amorphous As7Ge7S43Te43 | r2SCAN+rVV10 (remark: a learned potential made the glass; this method failed its lab check; its conductivities tend to be low) | vibrational thermal conductivity at 600 K in the Allen–Feldman model 0.141 W/(m·K)
L10 iron platinum (P4/mmm) | DFT-LDA | net spin moment 1.59 μB/atom; vs experiment: net moment 1.7 μB/atom
stillwellite-type PrGeBO5 (P3_1) | r2SCAN meta-GGA | ω_max 1118 cm⁻¹ | highest long-wavelength LO phonon frequency ωLO 1110 cm⁻¹ | average phonon wavenumber 471 cm⁻¹ | Debye temperature from the mean phonon frequency 903 K | largest gap in the phonon spectrum 15 cm⁻¹ | ZPVE 87.5 meV per atom
orthorhombic Ba2ZnAs2(010)/cubic AgI(110) junction | r2SCAN+rVV10 | work of separation (WoS) 0.597 J m⁻² | closest atomic contact across the interface 2.52 Å | interface dipole -1.32 eV
calcium nitride bromide (Ca2NBr) (R-3m), (11-20) surface, 5.5 Å film | DFT-LDA (remark: doubtful: it includes the strain energy of another functional's geometry) | γ_surf 1.07 J m⁻²
Cs2CrPu2Se6 (C2/m) | r2SCAN+rVV10 | Cr-3d N(EF) per eV per Cr atom 0.088 | Pu-6d N(EF) per eV per Pu atom 0.071 | Pu-5f N(EF) per eV per Pu atom 3.03 | Se-4p N(EF) per eV per Se atom 0.074
Pd10Au2SeS (I4/mmm), +2% uniaxial strain along [001] | DFT (PBEsol) | mean atomic volume 15.5 Å^3/atom
V5Te4 (C2/m) | r2SCAN meta-GGA | formation energy from the elements -0.54 eV/atom
Pd5FeP (P4/mmm) | r2SCAN meta-GGA | Fe 3d PDOS per atom integrated over occupied states 6.3 | occupied Fe 3d band centre relative to EF -4.12 eV | Pd 4d PDOS per atom integrated over occupied states 9.2 | occupied Pd 4d band centre relative to EF -3.31 eV | P 3p PDOS per atom integrated over occupied states 3.5 | occupied P 3p band centre relative to EF -5.46 eV
In2Ti6O (P-3m1) | r2SCAN meta-GGA | formation energy from the elements -0.84 eV/atom
P63/mmc BN(0001) on R-3m YOF(0001) | r2SCAN+rVV10 with HSE06 band edges | valence band discontinuity ΔEv (positive if higher in the film) 0.888 eV | conduction band discontinuity ΔEc (positive if higher in the film) -0.254 eV
Zn5CdSSe5 (P3m1), neutral Zn vacancy (VZn) (site 5 of 5), 36-atom cell | r2SCAN+D3(BJ) (remark: doubtful: the moment doesn't fit the electron count, so bands are partly filled on this k-mesh) | total spin moment per cell 0.618 μB | largest single-site spin moment (m_max) 0.078 μB
Ti3Sc2N4 (P-3m1) | DFT-LDA | calculated band gap 0.00 eV
Zn6TlNaK2O8 (P2_1) | r2SCAN meta-GGA | largest eigenvalue of κ_lat (r2SCAN, phonon BTE, T = 300 K) 1.38 W/(m·K)
Cu2SiSe3 (Cc) | B3LYP | net spin moment 0.00 μB/atom
ZrAgDyS4 (Imma) | r2SCAN meta-GGA (remark: 4f levels left out) | energy above the convex hull 0.0 meV per atom | crystallographic density Dx 4.92 g/cm3
wurtzite AlN (P63mc), S on N's site next to Ti on Al's site | HSE06 hybrid DFT | Eb for (S_N-Ti_Al)^{2+} from S_N^{+} + Ti_Al^{+} (positive means attraction) -0.50 eV | Eb for (S_N-Ti_Al)^{+} from S_N^{+} + Ti_Al^{0} (positive means attraction) 0.50 eV | Eb for (S_N-Ti_Al)^{0} from S_N^{+} + Ti_Al^{-} (positive means attraction) 1.43 eV
hR24-WB3 (R-3m) | vdW-DF3-opt2 | formation energy from the elements -0.29 eV/atom
PaTiBr6 (C2/m) | r2SCAN+U+rVV10 | formation energy from the elements -1.58 eV/atom
In6AgSr2 (C2/m) | r2SCAN meta-GGA | Sr-4d N(EF) per eV per Sr atom 0.35 | Ag-4d N(EF) per eV per Ag atom 0.066 | In-5s N(EF) per eV per In atom 0.067 | In-5p N(EF) per eV per In atom 0.29
InAu2Sr2 (P4/mbm) | r2SCAN meta-GGA | electric field gradient (EFG) Vzz at strontium nuclei -2.56 ×10²¹ V/m² | EFG asymmetry parameter η at the Sr site 0.89 | magnitude of e²qQ/h at the Sr site 18.9 MHz | highest Sr NQR frequency 2.93 MHz | electric field gradient (EFG) Vzz at indium nuclei 5.15 ×10²¹ V/m² | EFG asymmetry parameter η at the In site 0.00
Zn2Y6Sb (Immm) | r2SCAN meta-GGA | real permittivity ε′ at 633 nm -2.0 | Im(ε) at 633 nm 15
SbOF3 (P-1), interstitial F (F_i) | HSE06 hybrid DFT (remark: further charges may be stable) | trap level Et − Ev (+/-) 1.96 eV | trap depth Ec − Et (+/-) 2.94 eV
Np2SrF12 (I4/mcm) | r2SCAN meta-GGA | ω_max 599 cm⁻¹ | highest long-wavelength LO phonon frequency ωLO 594 cm⁻¹ | average phonon wavenumber 243 cm⁻¹ | Debye temperature from the mean phonon frequency 467 K | largest gap in the phonon spectrum 40 cm⁻¹ | ZPVE 45.2 meV per atom
Ti2LaBaO6 (P4/mmm), Hf substitutional on Ba (HfBa), 1 in 4 | TASK | DOS near EF (about ±0.4 eV) 0.376 states/eV per atom
MgPdTe (F-43m) | LAK | DOS near EF (about ±0.2 eV) 0.052 states/eV per atom
In1.75Ga5.25Te10 (R32), substitutionally disordered alloy | HSE06 hybrid DFT | calculated fundamental gap including spin–orbit effects 1.57 eV | calculated lowest direct bandgap 1.66 eV | calculated Eg bowing factor -0.01 eV
Zn2Ir2FeMnTa2 (P-4m2) | r2SCAN meta-GGA | magnitude of e²qQ/h at the Mn site 9.07 MHz | highest Mn NQR frequency 2.72 MHz | electric field gradient (EFG) Vzz at iron nuclei 0.14 ×10²¹ V/m² | EFG asymmetry parameter η at the Fe site 0.00 | electric field gradient (EFG) Vzz at zinc nuclei -0.59 ×10²¹ V/m² | EFG asymmetry parameter η at the Zn site 0.29
Ge0.23Sb0.06Se0.47S0.24 glass | r2SCAN+rVV10 (remark: a learned potential made the glass) | mass density ρm 3.73 g/cm3
Pu2TlLiTe4 (Cm) | r2SCAN+rVV10 | energy above the convex hull 31 meV per atom | cohesive energy of the solid 3.83 eV/atom | crystallographic density Dx 7.59 g/cm3 | SOC-corrected formation energy -1.108 eV/atom
DyPr2Tl3Te6 (C2/m) | r2SCAN+rVV10 | electron density-of-states effective mass 2.2 m_0 | electron effective density of states (Nc) at 300 K 8.3e+19 cm⁻³ | energy distance from the lowest conduction band to the next 0.15 eV | effective mass of holes 0.23 m_0 | density of states effective mass of holes 0.22 m_0 | effective DOS Nv (T = 300 K) 2.5e+18 cm⁻³
Fr2NaTmCl6 (Fm-3m) | r2SCAN+rVV10 (remark: 4f levels left out) | energy above the convex hull 0.0 meV per atom | crystallographic density Dx 4.70 g/cm3 | SOC-corrected formation energy -2.526 eV/atom